Computed values

Crystal; Space group; Method; Molar heat capacity at constant volume at 50 K [J/(mol K)]; Molar heat capacity at constant volume at 100 K [J/(mol K)]; Molar heat capacity at constant volume at 200 K [J/(mol K)]; Molar heat capacity at constant volume at 298 K [J/(mol K)]; Molar heat capacity at constant volume at 600 K [J/(mol K)]; Molar heat capacity at constant volume at 1000 K [J/(mol K)]; experiment
CoO; R-3m; r2SCAN+U; 4.4; 17.0; 34.4; 41.6; 47.6; 49.0; CoO (Fm-3m): heat capacity = 55.2 J/(mol K) (298.15 K, evaluated compilation)
Y3Si6N11; P4bm; r2SCAN; 30; 100; 220; 306; 426; 470; -
Cs2Au2SnS4; Fddd; r2SCAN+rVV10; 108.0; 153.9; 195.3; 209.7; 220.5; 223.2; -
rhombohedral Ga7Te10; R32; r2SCAN+rVV10; 189; 314; 389; 408; 420; 423; -
orthorhombic strontium hafnium oxide (SrHfO3); Pnma; r2SCAN; 21.5; 52.0; 86.0; 102.0; 118.0; 122.0; heat capacity = 103.9 J/(mol K) (300 K)
Co2FeF6; P42/mnm; r2SCAN+U; 32.4; 91.8; 163.8; 192.6; 215.1; 221.4; -
triclinic K2Co(H2P2O7)2·2H2O; P-1; r2SCAN+U; 93; 198; 332; 425; 586; 670; -
cubic Na2Mg2P3O9N; P213; r2SCAN; 37; 109; 216; 279; 367; 401; -
triclinic SbOF3; P-1; r2SCAN+rVV10; 21.5; 46.5; 79.0; 96.5; 115.5; 121.0; -
rhombohedral FeVF6; R-3; r2SCAN+U; 24.8; 74.4; 136.8; 164.8; 189.6; 196.0; -
monoclinic CrO2F2 (chromium difluoride dioxide); P21/c; r2SCAN+rVV10; 20.5; 44.5; 75.0; 91.0; 112.0; 119.5; -
tetragonal VMnAs; P4/nmm; r2SCAN; 15.0; 41.1; 62.7; 68.7; 73.2; 74.4; -
trigonal YCu3S3; P-31m; r2SCAN; 54.6; 107.1; 149.8; 162.4; 171.5; 173.6; -
monoclinic BaCl2·2H2O; P21/c; r2SCAN; 44.1; 87.3; 126.0; 144.9; 171.0; 187.2; heat capacity = 37.3 cal/(mol K) for BaCl2(H2O)2 (273 to 307 K, constant value given for the range)
tetragonal PrCoSi; P4/nmm; r2SCAN+rVV10; 16.5; 39.6; 60.6; 67.8; 72.9; 74.1; -
monoclinic K3GdV2O8; P21/m; r2SCAN; 74; 157; 237; 276; 323; 339; -
pyrite-type palladium diarsenide (PdAs2); -; r2SCAN; 15.6; 43.2; 64.2; 69.6; 73.5; 74.4; -
rhombohedral ZrSe2 (zirconium(IV) selenide); R-3m; r2SCAN+rVV10; 24.9; 51.6; 67.5; 71.4; 73.8; 74.4; -
tetragonal Sr2Cu2CoO2Se2; I4/mmm; r2SCAN; 75.6; 143.1; 191.7; 207.0; 219.6; 222.3; -
η-W3Mn3C; -; r2SCAN; 35.7; 88.9; 133.7; 150.5; 167.3; 171.5; -
Rb2Se2O7; C2/c; r2SCAN; 80; 129; 182; 211; 251; 265; -
Mg3NF3; Pm-3m; r2SCAN; 9.8; 49.0; 110.6; 138.6; 163.8; 170.8; -
tetragonal NaMnAs; P4/nmm; r2SCAN; 21.3; 49.8; 66.9; 71.1; 73.8; 74.4; -
monoclinic Na2Tm2B2TeO10; P21/c; r2SCAN; 48; 129; 236; 296; 374; 403; -
monoclinic SnGeOF2; C2/m; r2SCAN+rVV10; 33.0; 64.5; 96.0; 109.0; 120.0; 123.0; -
rhombohedral Ba7Ti2Nb4O21; R-3m; r2SCAN; 136; 330; 568; 683; 796; 830; -
Rb2SrP2O7; C2/c; r2SCAN; 70; 124; 180; 214; 265; 286; -
Ba3Y2F12; P4/mbm; r2SCAN; 97; 214; 337; 379; 411; 420; -
tetragonal scheelite BiVO4; I41/a; r2SCAN; 27.6; 58.2; 95.4; 115.2; 138.0; 145.2; -
trigonal AgMgCrF6; P-31c; r2SCAN+U; 41.4; 88.2; 154.8; 185.4; 213.3; 220.5; -
orthorhombic SrMn6O11; Cmc21; r2SCAN+U; 34; 115; 259; 340; 416; 437; -
Ba4Bi2O; I4mm; r2SCAN+rVV10; 107.1; 145.6; 165.2; 170.1; 173.6; 174.3; -